With GGA-PBEsol, we obtain for zinc-blende ZnSe a mean linear thermal expansivity at 300 K of 7.437 ×10⁻⁶ K⁻¹, a Grüneisen coefficient at a temperature of 300 K of 0.834, an isobaric heat capacity at 300 K of 47.54 J/(mol K) and a S(298.15 K) of 72.28 J/(mol K). In experiments on it, the linear thermal expansion coefficient is 7 10⁻⁶/K (300 K), the Grüneisen parameter is 0 (zincblende, low-temperature limit, from thermal expansion), the heat capacity is 49 J/(mol K) (polycrystal, CVD) and the standard entropy is 16.8 cal/(mol K) (298 K).
Calculations on rock-salt TiN in Fm-3m (at p = 10 GPa) with GGA-PBEsol yield a mean linear thermal expansivity at 300 K of 5.511 ×10⁻⁶ K⁻¹, a Grüneisen coefficient at a temperature of 300 K of 1.723, an isobaric heat capacity at 300 K of 36.10 J/(mol K) and a S(298.15 K) of 27.84 J/(mol K). In the lab, TiN (Fm-3m) at ambient pressure shows a linear thermal expansion coefficient of 9.4 10⁻⁶/K (mean coefficient) and a heat capacity of 37.1 J/(mol K) (298 K). In the lab, TiN (NaCl type, Fm-3m) at ambient pressure shows a standard entropy of 7.24 cal/(mol K) (298 K).